r²SCAN shifted to the HSE06 gap gives tetragonal potassium barium bismuth oxide (KBaBiO₄) (I4mm) a theoretical offset of the absorption onset above the band gap of 0.44 eV, a direct-transition absorption onset at α = 10 × 10⁴ cm⁻¹ of 3.15 eV, an α at 589 nm (direct transitions only) of 0.00 per μm and a maximum theoretical PV efficiency for a 0.5-micrometer-thick absorber (direct absorption only) of 5.0 %.
r²SCAN+U+rVV10 gives triclinic NaCo₂(SO₃)₂(OH)·H₂O (P-1) an electric field gradient V_zz at Na of -1.25 ×10²¹ V/m², an EFG asymmetry (Na) of 0.29, an absolute value of eQV_zz/h at the sodium nucleus of 3.15 MHz and a frequency of the uppermost Na NQR line of 1.60 MHz.
DFT (r2SCAN) predicts that K2C2O4·H2O (C2/c) has an average electron effective mass of 5.90 mₑ.
evGW0@PBEsol predicts that B-V₂O₅ (C2/c) has a theoretical band gap E_g of 3.10 eV. When V2O5 (orthorhombic Pmmn) is measured, the optical gap is 2.08 eV (powder, 300 K, UV-vis diffuse reflectance).
DFT (r2SCAN) predicts that tetragonal W₂FePd intermetallic (P4/nmm) has a net magnetic moment μ of 0.00 μB/atom.
r²SCAN+rVV10 with HSE06 band edges gives V(Te) in orthorhombic Hg₂CdTe₂Se (Cmc2₁) (in the growth regime where the defect forms most readily) (remark: further charges may be stable) an E_form at the VBM (q = +2) of 0.53 eV and an E_form at the VBM (q = 0) of 1.14 eV.
r²SCAN+U and HSE06 predicts that orthorhombic zinc nickel fluoride (ZnNiF₄) (Cmmm) has an ion-clamped dielectric constant of 2.37, an ε_ion of 3.55, a refractive index (RI) of 1.54, a n_max − n_min of 0.039, a sub-gap reflectivity R of 0.045 and an electronic polarizability of 5.09 Å³ per formula unit.
DFT (r2SCAN) gives monoclinic gold gallium antimonide (Au₈GaSb₂) (C2/m) an ε_2^inter(3 eV) of 10 and an ε_2^inter(5 eV) of 4.9.
r²SCAN+rVV10 gives monoclinic RuSbTe₄ (P2/m) a mass density of 7.40 g/cm^3, a ΔE vs. competing phases of 52 meV atom⁻¹, an E_coh per atom of 3.46 eV per atom and a density of states at the Fermi level of 0.34 per eV per atom.
DFT (PBEsol) predicts that monoclinic Sn₂GeSi₅ (Pm) has a lowest optical phonon frequency at Γ (imaginary shown as negative) of 43.80 cm-1.
r²SCAN+rVV10 predicts that the zinc-blende ZnPo (211) surface has a surface energy of 0.49 J/m^2.
WC predicts that hexagonal Mg₂CoAl intermetallic (P6₃/mmc) has a N(E) within ~0.2 eV of E_F of 0.765 states/eV per atom.